First-principles data

| crystal | symmetry | case | functional | remark | result | measured |
|---|---|---|---|---|---|---|
| calcium niobium oxynitride | Pmc2_1, #26 | positive charge carriers (holes) | r2SCAN+SOC | - | thermoelectric power at 900 K and a carrier density of 1e+18 cm⁻³ 750 uV/K; thermoelectric power at 900 K and a carrier density of 1e+19 cm⁻³ 551 uV/K; thermoelectric power at 900 K and a carrier density of 1e+20 cm⁻³ 354 uV/K; thermoelectric power at 900 K and a carrier density of 1e+21 cm⁻³ 162 uV/K | - |
| TiWRe | Cmcm, #63 | - | r2SCAN meta-GGA | - | ε′(633 nm) 7.7; imaginary part of the dielectric constant at a wavelength of 633 nm 32 | - |
| PdZnIn | I4/mmm, #139 | - | r2SCAN meta-GGA | - | imaginary part of the dielectric constant due to interband transitions at 0.5 eV 57; imaginary part of the dielectric constant due to interband transitions at 0.75 eV 32; imaginary part of the dielectric constant due to interband transitions at 1 eV 27; imaginary part of the dielectric constant due to interband transitions at 1.25 eV 22; imaginary part of the dielectric constant due to interband transitions at 1.5 eV 15; imaginary part of the dielectric constant due to interband transitions at 2 eV 7.1 | - |
| SrCd2Ag3 | P6/mmm, #191 | - | GGA-PBEsol | without LO-TO splitting | ω_max(Γ) 176 cm^-1 | - |
| Mn2WAl | Fm-3m, #225 | - | r2SCAN meta-GGA | - | reflectivity at 450 nm 49 %; reflectivity at 550 nm 45 %; reflectivity at 633 nm 48 %; reflectivity at 650 nm 48 % | - |
| double perovskite K2NaAlH6 | - | - | r2SCAN meta-GGA | - | formation enthalpy -0.3 eV/atom | - |
| Y4C5 | Pbam, #55 | neutral yttrium vacancy, at (0.11, 0.2, 0), Wyckoff 4g, in the Y-rich regime | r2SCAN meta-GGA | - | ΔE_f without atomic relaxation 4.70 eV | - |
| BaBiF7 | Pa-3, #205 | - | r2SCAN meta-GGA | - | rms vibrational amplitude of barium along a single axis at T = 0 K 0.040 angstrom; rms vibrational amplitude of bismuth along a single axis at T = 0 K 0.031 angstrom; rms vibrational amplitude of fluorine along a single axis at T = 0 K 0.067 angstrom | - |
| Li2Ag3PuO6 | C2/m, #12 | - | r2SCAN meta-GGA | - | Pu atomic magnetic moment μ(Pu) 1.22 Bohr magnetons | - |
| Mg2Te2O7 | Cm, #8 | - | r2SCAN+SOC | - | SOC-induced valence-band spin splitting 4 meV; valence-band spin-splitting constant 0.14 eV Å; spin splitting of the conduction band 6 meV; linear spin-splitting coefficient of the conduction band 0.12 eV Å | - |
| amorphous Ga–Ge–S (16 at.% Ga, 50 at.% Ge and 34 at.% S) | - | - | r2SCAN+rVV10 | a learned potential made the glass | harmonic specific heat at 500 K 0.414 J/g·K; harmonic specific heat at 600 K 0.418 J/g·K | - |
| huntite-type YGa3(BO3)4 | R32 | - | r2SCAN meta-GGA | - | max. EO coefficient r_ij 1.25 pm/V; maximum electro-optic figure of merit n³r 7.92 pm/V; maximum electro-optic figure of merit n³r/ε (ε along the field) 0.72 pm/V | - |
| GaO2H (100)/B4C (010) | - | - | r2SCAN+rVV10 | - | ideal work of separation 3.28 J/m2; minimum interfacial distance 1.10 angstrom; interfacial dipole -0.85 eV | - |
| Ti4NiPd | P4/mmm, #123 | - | HSE06 hybrid DFT | - | wavenumber of the lowest-lying optical phonon at the Brillouin zone centre (negative if imaginary) 109.2 cm^-1 | - |
| HfBr2I2 | P2/c | neutral Br vacancy, 30-atom cell | r2SCAN+D3(BJ) | - | average outward breathing displacement of the defect's nearest neighbours 0.722 angstrom; max. displacement of host atoms 0.762 angstrom | - |
| WTeSe | C2/m, #12 | - | HSE06+D3 | - | D_calc 9.95 g/cm^3; energy above the convex hull of competing phases 32 meV atom⁻¹ | - |
| SrZn2As2 (10-11)/tetragonal BaTiO3 (100) interface | - | - | r2SCAN+rVV10 with HSE06 band edges | - | ΔE_v (SrZn2As2 relative to BaTiO3) 3.29 eV; ΔE_c (SrZn2As2 relative to BaTiO3) 1.09 eV | - |
| SrAu2Zn5 | Immm, #71 | - | r2SCAN meta-GGA | - | V_zz(Sr) 5.75 ×10²¹ V/m²; asymmetry parameter of the electric field gradient at Sr 0.38; absolute value of eQV_zz/h at the strontium nucleus 42.4 MHz; highest pure quadrupole resonance frequency of strontium 6.99 MHz | - |
| MgSnZn2O4 | Cm, #8 | (0 1 0) facet, 6.7 Å slab | GGA-PBEsol | - | surface EA 2.5 eV | - |
| CuMnVS4 | Imma, #74 | - | r2SCAN meta-GGA | - | average Bader volume of Cu 13.3 Å^3; average Bader volume of Mn 9.5 Å^3; average Bader volume of V 9.4 Å^3; average Bader volume of S 22.0 Å^3 | - |
| GdxY1−xVO4 (x = 0.375) | I4_1/amd, #141 | random mixed crystal | r2SCAN meta-GGA | - | cell volume per atom 13 Å³ per atom | - |
| Fr2KRuF6 | Fm-3m, #225 | - | r2SCAN meta-GGA | - | 300 K effective density of valence-band states N_V 3e+21 cm⁻³; separation of the two highest valence bands in the VBM spin channel 0.00 eV; absolute VBM↑–VBM↓ separation 0.37 eV | - |
| Sr2GaNbO6 | I4/m | (100) surface, 8.3 Å film | GGA-PBEsol | - | surface EA 2.9 eV | - |
| HfAs8O18 | C2/c | F on O's site, site 8f at 0.2 0.44 0.56, in the growth that favours it most | r2SCAN with HSE06 band edges | - | defect formation energy of the +1 charge state for E_F at the valence band edge -1.32 eV; defect formation energy of the 0 charge state for E_F at the valence band edge 2.06 eV; defect formation energy of the -1 charge state for E_F at the valence band edge 4.14 eV | - |
| Nb5VW2 | I4/mmm | - | r2SCAN meta-GGA | - | electronic density of states N(E_F) with SO coupling 1.04 per eV per atom; atomization energy per atom with SOC 6.44 eV/atom | - |
| K2AlGaS4 | C2 | - | r2SCAN meta-GGA | - | cell volume per atom 30 Å³ per atom | - |
| calcium thioaluminate | R-3m, #166 | +1.5% shear deformation between [1-100] and [0001] | rVV10 | - | calculated lowest direct band-gap energy E_dir 1.434 eV | unstrained CaAl2S4 (Fddd): band gap = 4.83 eV (single crystal, 13 K, optical absorption) |
| Sb4SeTe5 | Imm2 | - | GGA-PBEsol | - | cell length a 4.327 angstrom; lattice parameter b 6.184 angstrom; unit cell dimension c 22.23 angstrom; D_calc 6.723 g/cm^3; ⟨d_NN⟩ 3.017 angstrom | - |
| Mg2Au2Ga3 | C2/m, #12 | - | r2SCAN meta-GGA | - | volume-normalised absorption cross-section of a small spherical particle in water over 400–700 nm 12 μm²/μm³; volume-normalised absorption cross-section of a small spherical particle in water over 700–1350 nm 3.5 μm²/μm³ | - |
| V2PtSi2 | P4/mbm, #127 | - | r2SCAN meta-GGA | - | plasma energy ħω_p 0.55 eV; square root of the mean-square Fermi velocity 1.11 ×10⁵ m/s; ρ·λ 201 ×10⁻¹⁶ Ω m²; ħω_p,min 0.50 eV; ω_p,max 0.57 eV; ρλ product along the best axis 197 ×10⁻¹⁶ Ω m² | - |
| Pd3PtSn4 | Pm, #6 | - | PET-MAD-S 1.6 (machine-learned potential) | - | wavenumber of the lowest-lying optical phonon at the Brillouin zone centre (negative if imaginary) 68.09 cm^-1 | - |
| Sr2CaAl2As4 | C2/m, #12 | - | r2SCAN+SOC | The undoped crystal's own electrons and holes change the coefficient by 10 μV/K or more up to 10¹⁸ per cm³ at 600 K and up to 10¹⁹ at 900 K, and the second set's often at heavier doping and lower temperature too. Those values, of which some even have their sign reversed, hang on the gap, and on giving electrons and holes the same relaxation time. r2SCAN usually makes a gap too narrow. HSE06 gives these bands a gap of 0.78 eV | intrinsic electrical conductivity in the most conductive direction divided by the relaxation time at 300 K 9.4e-05 ×10¹⁸ per Ω m s; intrinsic electrical conductivity in the most conductive direction divided by the relaxation time at 600 K 0.058 ×10¹⁸ per Ω m s; intrinsic electrical conductivity in the most conductive direction divided by the relaxation time at 900 K 0.68 ×10¹⁸ per Ω m s; second-largest eigenvalue of the σ/τ tensor at zero doping and 300 K 5.2e-05 ×10¹⁸ per Ω m s; second-largest eigenvalue of the σ/τ tensor at zero doping and 600 K 0.029 ×10¹⁸ per Ω m s; second-largest eigenvalue of the σ/τ tensor at zero doping and 900 K 0.29 ×10¹⁸ per Ω m s | - |